γ-glycine (Gly) was studied in HSE06 with spin-orbit coupling, where its spin splitting at the bottom of the conduction band with the HSE06 hybrid functional equals 0.000 meV, its Eg (HSE06+SOC) equals 6.87 eV, its VBM spin splitting (HSE06) equals 2 meV, its linear spin-splitting coefficient at the conduction band minimum (HSE06) equals 0.00 eV Å, its HSE06+SOC band gap indirectness (E_dir − Eg) equals 0.08 eV and its ΔE_valley (VBM, HSE06) equals 2 meV. In the lab, C2H5O2N (P31) shows an optical gap of 4.86 eV (UV-vis transmission).